Simulation summary

Task: estimate the HSE06 result for the lithium magnesium indium sulfide LiMg14InS16 (I4/mmm).
Answer: net magnetic moment μ 0.00 μ_B/atom

Task: estimate the HISS+SOC result for the cesium silver iodide Cs4AgI3 (Cmmm) (external pressure of 4 GPa).
Answer: calculated lowest direct band-gap energy E_dir 1.953 eV

Q: What does r²SCAN + spin-orbit coupling give for Ge4Te3S (P2/c) (remark: The undoped crystal's own electrons and holes change the coefficient by 10 μV/K or more up to 10¹⁸ per cm³ at 600 K and up to 10¹⁹ at 900 K, and the second set's often at heavier doping and lower temperature too. Those values hang on the gap, and on giving electrons and holes the same relaxation time. r2SCAN usually makes a gap too narrow. HSE06 gives these bands a gap of 0.65 eV)?
A: The thermoelectric power of the undoped crystal along its least conducting principal axis at 300 K is 331 uV/K, the thermoelectric power of the undoped crystal along its least conducting principal axis at 600 K is 176 uV/K and the thermoelectric power of the undoped crystal along its least conducting principal axis at 900 K is 101 uV/K.

Task: estimate the r²SCAN result for Li5YS4 (P2/m).
Answer: K0 49 GPa

Task: estimate the HSEsol+SOC result for a slab cut parallel to the (100) plane of AuGeTe4 (thickness ≈ 10 Å, indices referred to the ordered cell, S substituted for the outermost Te) (remark: doubtful).
Answer: DOS near EF (about ±0.2 eV) 0.348 states/eV per atom

Q: What does r²SCAN+U+rVV10 give for the tin molybdenum oxide SnMoO2 (P2/c) (for T = 300 K)?
A: The phonon frequency below which 50% of the heat is carried is 76 1/cm and the phonon frequency below which 90% of the heat is carried is 221 1/cm.

Task: estimate the r²SCAN+U result for the barium strontium cobalt oxide BaSr2CoO5 (I4/mcm).
Answer: electron effective mass for density of states calculations 8.6 m_e, NC (300 K) 6.4e+20 cm⁻³, energy offset of the next same-spin conduction band 0.00 eV, effective mass of a hole (m*h) 1.4 m_e, hole density-of-states effective mass 5.0 m_e and effective DOS Nv (T = 300 K) 2.8e+20 cm⁻³

Task: estimate the r²SCAN result for the Ta-Pd-Zn compound TaPd12Zn3 (P4/mmm).
Answer: DOS at the Fermi level (SOC included) 0.81 per eV per atom

Q: What does HSE06+D3 give for the sodium gallium telluride NaGaTe2 (I-42d)?
A: The calculated minimum direct band gap is 2.40 eV, the calculated Eg (with SOC) is 2.22 eV, the mass per unit volume is 4.66 g/cm^3 and the energy relative to competing phases is 59 meV/atom.

Q: What does r²SCAN give for the In-Sn compound In3Sn (Pm-3m) (remark: doubtful)?
A: The DOS near EF (about ±0.2 eV) is 0.386 states/eV per atom and the Fermi velocity averaged over the Fermi surface is 11.99 10⁵ m/s.

Task: estimate the r²SCAN result for the Fe-Co-Pt-Ni compound Fe3CoPtNi5 (Pm).
Answer: net magnetic moment μ 1.45 μ_B/atom

Q: What does r²SCAN with HSE06 band edges give for α-Al4SiC4?
A: The p-type pinning level above the valence band edge is 1.20 eV and the EC − EF at the n-type dopability limit is 0.80 eV.

Task: estimate the GW (G₀W₀@r²SCAN) result for Na2LiAlH6 (Fm-3m).
Answer: calculated band-gap energy 5.45 eV

Q: What does r²SCAN + spin-orbit coupling give for niobium diantimonide (C2/m) (remark: The undoped crystal's own electrons and holes change the coefficient by 10 μV/K or more up to 10²⁰ per cm³ at 300 K, up to 10²¹ at 600 K and up to 10²¹ at 900 K, and the second set's often at heavier doping and lower temperature too. Those values, of which some even have their sign reversed, hang on the overlap, and on giving electrons and holes the same relaxation time. HSE06 gives these bands no gap)?
A: The undoped electrical conductivity over relaxation time along the best-conducting direction at 300 K is 31 ×10¹⁸ per Ω m s, the undoped electrical conductivity over relaxation time along the best-conducting direction at 600 K is 39 ×10¹⁸ per Ω m s, the undoped electrical conductivity over relaxation time along the best-conducting direction at 900 K is 48 ×10¹⁸ per Ω m s, the undoped electrical conductivity over relaxation time along the second principal axis at 300 K is 27 ×10¹⁸ per Ω m s, the undoped electrical conductivity over relaxation time along the second principal axis at 600 K is 32 ×10¹⁸ per Ω m s and the undoped electrical conductivity over relaxation time along the second principal axis at 900 K is 37 ×10¹⁸ per Ω m s.

Task: estimate the r²SCAN result for LaCu2Sn2 (I4/mmm).
Answer: worst-axis resistivity scaling figure of merit ρ0 × λ 18.8 ×10⁻¹⁶ Ω m²

Q: What does vdW-DF3-opt1 give for the Y-Ag compound Y2Ag (I4/mcm)?
A: The lowest zone-center optical phonon frequency (negative if imaginary) is 55.47 1/cm.

Q: What does r²SCAN+U+rVV10 give for the thallium lead cobalt bromide TlPbCo2Br8 (R-3)?
A: The saturation magnetisation μ_0M_s is 0.20 T and the Fermi-level spin polarization is -12 %.

Task: estimate the r²SCAN+U shifted to the HSE06 gap result for the copper manganese oxide Cu2Mn3O8 (C2/m).
Answer: n (λ = 589 nm, E at 21° to c) 2.49, real part of the refractive index at 589 nm with the electric field 31° off the a axis 2.55 and nb(589 nm) 2.71

Q: What does r²SCAN+rVV10 give for C24H14 (P2_1/c)?
A: The volume per atom is 9.1 Å^3/atom.
In the lab, C24H14 (P21/c) shows a volume of 9.60 Å³/atom (296 K, diffraction).

Task: estimate the r²SCAN result for a neutral iron vacancy defect in Fe-Ga compound Fe5Ga (Cmmm) (Wyckoff position 2a at (0, 0, 0), Fe-rich limit).
Answer: E_form 0.96 eV

Task: estimate the r²SCAN result for Mg14ZnAl (Amm2).
Answer: absorptive part of the interband relative permittivity at 3 eV 2.7 and absorptive part of the interband relative permittivity at 5 eV 0.51

Task: estimate the r²SCAN + spin-orbit coupling result for the barium copper fluoride Ba2CuF7 (C2/c).
Answer: spin splitting ΔEVB 0.00 meV, α (VB spin splitting) 0.00 eV Å, conduction band spin-splitting energy 0.00 meV and coefficient α of the linear-in-k spin splitting in the conduction band 0.00 eV Å

Task: estimate the r²SCAN result for Ba4PbBi2SnO12 (R-3).
Answer: minimum plasma energy ħω_p over all directions 2.57 eV, maximum directional plasma frequency ωp,max 2.98 eV, plasma frequency along the a axis 2.98 eV, plasma energy along the b direction 2.98 eV, ωp,c 2.57 eV and root-mean-square Fermi speed ⟨v_F²⟩^(1/2) 6.90 10⁵ m/s

Q: What does r²SCAN+rVV10 with dielectric-dependent hybrid r²SCAN band edges give for the I-42d CuBSe2(103)/I-42d CuGaS2(103) interface (remark: not checked against measurements)?
A: The ΔEv (CuBSe2 relative to CuGaS2) is 0.53 eV and the ΔEc (CuBSe2 relative to CuGaS2) is 0.60 eV.

Q: What does r²SCAN+D3(BJ)-ATM+SOC give for the Au-Ag compound AuAg (R-3m)?
A: The DOS near EF (about ±0.2 eV) is 0.266 states/eV per atom and the Fermi velocity averaged over the Fermi surface is 13.68 10⁵ m/s.

Task: estimate the r²SCAN+rVV10 result for the (01-120) surface of HgGa4Sb4Te (R3m) (ending in HgGa4Sb4Te over HgGa4Sb4Te, from the bulk band edges).
Answer: CBM depth below vacuum 4.57 eV

Q: What does r²SCAN+U shifted to the HSE06 gap give for VOF (P2/m)?
A: The RI (long-wavelength limit) is 2.26, the ε_inf is 5.09, the index of refraction n for 589 nm light is 2.82, the static electronic birefringence is 0.545, the birefringence at 589 nm is 1.343 and the direct absorption onset at α = 1 μm⁻¹ is 2.22 eV.

Task: estimate the r²SCAN+rVV10 result for C4H9CuNO3 (P2_1/c).
Answer: mean Cu spin magnetic moment including the spin polarization it induces 1 μB

Q: What does r²SCAN give for TiVSi2As2 (P4mm)?
A: The CIE L* is 78, the a* is -1, the CIELAB b* is -1 and the chroma C* is 1.

Q: What does r²SCAN give for the Y-Ag-Al compound Y6Ag3Al (P2_1/m)?
A: The volume per atom is 26.0 Å^3/atom.

Task: estimate the LDA result for LaFe2Pb (P63/mmc).
Answer: longitudinal sound velocity vl (polycrystalline) 3.607 km s⁻¹, aggregate shear-wave velocity VS 1.683 km s⁻¹ and Debye characteristic temperature from elastic data 206.3 K

Q: What does r²SCAN give for the yttrium gallium nitride Y3GaN2 (P6_3/mmc)?
A: The calculated band-gap energy is 0.00 eV.